1. La2Pd5P2 (P4/mmm): r2SCAN unscreened free-electron (Drude) plasma energy 2.52 eV, energy of the lowest-lying plasmon 13.03 eV, solar absorptance of an opaque sample 47 %, visible light transmittance of a 10 nm film 22 %, width of the hyperbolic region 0.00 eV, average interband ε₂ between 800 and 2500 nm 34
2. GaNbF6 (P312): r2SCAN magnitude of the Nb quadrupole coupling constant 11.8 MHz, highest NQR transition frequency for Nb 1.97 MHz, electric field gradient Vzz at F 4.05 ×10²¹ V/m², F-site field-gradient asymmetry parameter 0.13
3. Fe2C2N3H3F5 (No. 15): r2SCAN total magnetic moment per atom 0.00 Bohr magnetons per atom
4. NiCu4Ag4 (No. 139): PBEsol average DOS within approximately ±0.2 eV of the Fermi level 0.341 states/eV per atom, G_VRH 44.73 GPa, VRH-averaged elastic modulus E 121.8 GPa, C11 208.0 GPa, C12 96.71 GPa, C13 135.1 GPa
5. Cu2ZnZrS4 (Pmn21): PET-OMat-S+D3(BJ) (machine-learned potential) (remark: without LO-TO splitting) highest Γ-point phonon frequency 388 1/cm
6. alpha-CoV2O6 (C2/m), (20-1) surface, ending in O over V, from the bulk band edges: r2SCAN+U surface EA 6.33 eV
7. CuHg2GaTe4 (I-42m), electrons: r2SCAN with spin–orbit coupling (remark: The undoped crystal's own electrons and holes change the coefficient by 10 μV/K or more up to 10¹⁸ per cm³ at 300 K, up to 10¹⁸ at 600 K and up to 10¹⁹ at 900 K, and the second set's often at heavier doping and lower temperature too. Those values hang on the gap, and on giving electrons and holes the same relaxation time. r2SCAN usually makes a gap too narrow) Seebeck coefficient S at T = 900 K and doping concentration 1e+18 cm⁻³ -71 uV/K, Seebeck coefficient S at T = 900 K and doping concentration 1e+19 cm⁻³ -104 uV/K
8. BaRu4As12 skutterudite: r2SCAN (remark: metallic, and in good metals electrons carry most of the heat) bulk-to-shear modulus ratio 1.60, P-wave velocity VP 5.64 km/s, speed of sound (transverse waves) 3.29 km/s, mean sound speed 3.65 km/s, Debye temp. 410 K, minimum lattice thermal conductivity 0.97 W m⁻¹ K⁻¹
9. Ba7Ir6O19 (C2/m): r2SCAN hole effective mass along [010] 2.2 m0, hole effective mass along c 4.8 m0
10. V2IrC (No. 160): r2SCAN ΔEf -0.60 eV/atom
11. Ca3(PO4)2 (No. 14): r2SCAN volume per atom 15.7 Å³/atom [experiment: Ca3(PO4)2 (R-3m): volume 11.42 Å³/atom (diffraction)]
12. Heusler Fe2VAl: GW (G0W0@HSE06) quasi-particle pole strength at the valence band top 0.72, quasiparticle renormalization factor Z at the CBM 0.73
13. HgBr2 (No. 164), 2D slab, 2-layer slab: HSE06+D3 average nearest-neighbor distance 2.827 Å, vertical height h between the lowest and highest atoms 9.529 Å, average layer-to-layer distance 6.389 Å
14. Fe3Pt13 (No. 38): r2SCAN N(EF) including spin-orbit coupling 0.81 per eV per atom, spin-orbit-corrected cohesive energy E_coh 5.18 eV/atom
15. trigonal YOF, Y(i): r2SCAN with HSE06 band edges (remark: further charges may be stable) number of unpaired spins in charge state +3 0.00, number of unpaired spins in charge state +2 1, number of unpaired spins in charge state 0 1, number of unpaired spins in charge state -1 0.00
16. Y2MgPd3Al4 (No. 115): r2SCAN Fermi-level DOS projected onto Y 4d orbitals (per eV per Y atom) 1.05, Fermi-level DOS projected onto Pd 4d orbitals (per eV per Pd atom) 0.24, Fermi-level DOS projected onto Al 3p orbitals (per eV per Al atom) 0.70
17. amorphous Si80Al12Ca8 oxide: r2SCAN+rVV10 (remark: a learned potential made the glass) Cahill–Pohl κ_min at 300 K 1.0 W m⁻¹ K⁻¹, high-temperature limit of the Cahill-Pohl minimum thermal conductivity 1.2 W m⁻¹ K⁻¹, vL 5.91 km/s, transverse sound velocity vt 3.47 km/s
18. CuSiO3 (No. 51), [010] axis strained uniaxially by +1.5%: rev-vdW-DF2+U (remark: not the ground state) maximum atom-resolved spin moment 0.726 μB
19. Ba2FeScO5 (No. 11): r2SCAN+U conduction-band effective mass 12.00 m0
20. VO2F (No. 9): r2SCAN theoretical band gap 2.17 eV
21. Ta9Zn2Pd25 (No. 71), middle dopant pair: HSE06 (remark: doubtful: it includes the strain energy of another functional's geometry) defect–defect interaction energy (negative if attractive) 0.023 eV
22. Sc2AsS (No. 166): LDA average DOS within approximately ±0.2 eV of the Fermi level 0.371 states/eV per atom, mean Fermi speed 6.228 10⁵ m/s
23. Mg3Sb2 (No. 164): PBEsol+D3 volume per atom 25.1 Å³/atom [experiment: volume 26.18 Å³/atom (diffraction)]
24. Sr2Pt2In (C2/c): r2SCAN absorptive part of the interband relative permittivity at 3 eV 7.4, absorptive part of the interband relative permittivity at 5 eV 5.5
25. Ge2Si3 (No. 15), (1 1 0) face, slab thickness 4.7 Å, H-passivated: HSE06 surface EA 2.42 eV
26. La2Pt4AlSn3 (No. 115): r2SCAN spectral position of the reflectivity minimum 400 nm, reflectance at the dip 33 %
27. Y2Se3 (No. 70), As(Se), 32h position, fractional coordinates 0.12, 0.37, 0.21, optimal growth conditions for forming this defect: r2SCAN+rVV10 with HSE06 band edges formation energy (charge +3, Fermi level at VBM) 0.89 eV, formation energy (charge +2, Fermi level at VBM) 1.29 eV, formation energy (charge +1, Fermi level at VBM) 1.29 eV, formation energy (charge 0, Fermi level at VBM) 1.57 eV, formation energy (charge -1, Fermi level at VBM) 2.46 eV
28. Y4CuZn (No. 123): PBEsol B0 55 GPa
29. Ca2LaSc (No. 99): r2SCAN average Ca Bader charge 0.85 e, average La Bader charge -0.42 e
30. Er2MgGe2 (No. 127): r2SCAN absorptive part of the interband relative permittivity at 0.5 eV 16, absorptive part of the interband relative permittivity at 0.75 eV 20, absorptive part of the interband relative permittivity at 1 eV 18, absorptive part of the interband relative permittivity at 1.25 eV 14, absorptive part of the interband relative permittivity at 1.5 eV 15, absorptive part of the interband relative permittivity at 2 eV 19
31. InAl3SbAs3 (P3m1): PBEsol B0 62 GPa
32. Al2SSe2 (I41md), at 2 GPa: PBEsol optical absorption threshold at 10 per micron 3.843 eV, reflectance at 589 nm 19.76 %, optical constant n at 589 nm 2.600, extinction coefficient at 589 nm 0.001, optical constant n at 193 nm 2.182, extinction coefficient at 193 nm 2.391